Computed values

According to WC, 2H-YCuO2 (P63/mmc) (+1.6% biaxial strain in the (10-10) plane) has a cell volume per atom of 15.4 A^3/atom.
At the r2SCAN+rVV10 level, MoCuS₂ (Pc) shows a cell volume per atom of 16.5 A^3/atom.
According to r²SCAN, Ni₇SbAs₂ (I4/mmm) has a cell volume per atom of 12.9 A^3/atom.
According to GGA-PBEsol, InAuS₂ (R3̄m) has a cell volume per atom of 23.4 A^3/atom.
At the r²SCAN level, V₂NbO₇ (Pa3̄) shows a cell volume per atom of 16.7 A^3/atom.
According to r²SCAN, Ti3TaN (Pm-3m) has a cell volume per atom of 14.4 A^3/atom.
At the r²SCAN level, EuSbF8 (P21/m) shows a cell volume per atom of 14.1 A^3/atom.
According to rev-vdW-DF2, orthorhombic I (Cmce) has a cell volume per atom of 41.0 A^3/atom. Experimentally, it has a volume of 41.15 Å³/atom (100 K, diffraction).
According to AM05, GaHg₂AgTe₄ (I4̄2m) has a cell volume per atom of 32.5 A^3/atom.
According to SevenNet-l3i5 (machine-learned potential), CsK3Au2Bi2 (Pm) (remark: doubtful: it relaxed to a cell whose proportions differ from the given one's by over 8%) has a cell volume per atom of 39.4 A^3/atom.
According to HSE, Sr2CuGaO3S (P4/nmm) has a cell volume per atom of 14.8 A^3/atom.
At the r²SCAN level, InZnNS (Pca2₁) shows a cell volume per atom of 17.4 A^3/atom.
According to SCAN, Nb3Br8 (R-3m) has a cell volume per atom of 26.8 A^3/atom. In experiments on it, the volume is 25.64 Å³/atom (diffraction).
According to GFN1-xTB (tight binding), In3AlP4 (R3m) has a cell volume per atom of 25.1 A^3/atom.
According to r²SCAN, Ti2Mo2Ni (I4/mmm) has a cell volume per atom of 14.8 A^3/atom.
According to WC, Ca₂P (Pnnm) has a cell volume per atom of 31.1 A^3/atom.
According to r²SCAN, a random alloy of AgAl0.625Ga0.375Se2 (I-42d) has a cell volume per atom of 24.7 A^3/atom.
According to r²SCAN, Ir₂NbTi (I4/mmm) has a cell volume per atom of 15.4 A^3/atom.
At the vdW-DF3-opt2 level, AuLaSb₂ (P4/nmm) shows a cell volume per atom of 25.9 A^3/atom. As measured, it has a volume of 25.66 Å³/atom (diffraction).
According to r2SCAN+rVV10, C₁₄H₁₁BrN₂O₄ (P1̄) has a cell volume per atom of 9.8 A^3/atom.
According to GGA-PBEsol, GaAl₂Zn₃Au₃Ti₃ (P1̄) (ordered P1̄ structure with 44% unlike-atom pairs) has a cell volume per atom of 15.4 A^3/atom.
At the HSE06+D3(BJ) level, rhombohedral Bi2Se3 (R-3m) shows a cell volume per atom of 27.3 A^3/atom. As measured, it has a volume of 28.38 Å³/atom (diffraction).
According to BEEF-vdW, PbSi₂CGe₂ (Imm2) has a cell volume per atom of 22.6 A^3/atom.
According to r²SCAN, Al₃LiSiSb₂ (P3m1) has a cell volume per atom of 24.1 A^3/atom.
At the BLYP level, Al₃Ru₂ (I4/mmm) shows a cell volume per atom of 14.5 A^3/atom.
At the GGA-PBEsol level, TlBa₂SbO₆ (I4/m) (P = 8 GPa) shows a cell volume per atom of 14.0 A^3/atom.
According to r2SCAN+U, TiHfAuO₅ (Pmmn) has a cell volume per atom of 11.6 A^3/atom.
At the r²SCAN level, Sc5Ni2 (C2/c) shows a cell volume per atom of 20.1 A^3/atom.
At the r²SCAN level, tetragonal NH₆PO₄ shows a cell volume per atom of 8.6 A^3/atom. In the lab, NH6PO4 (P212121) shows a volume of 8.85 Å³/atom (diffraction).
According to r2SCAN0, CrF₂ (P2₁/c) has a cell volume per atom of 12.8 A^3/atom. When it is measured, the volume is 12.96 Å³/atom (diffraction).
At the r²SCAN level, Sr5O3 (Cmcm) shows a cell volume per atom of 25.6 A^3/atom.
At the HSE level, Al₃Cu₂CoNbScLi (Pm) shows a cell volume per atom of 15.2 A^3/atom.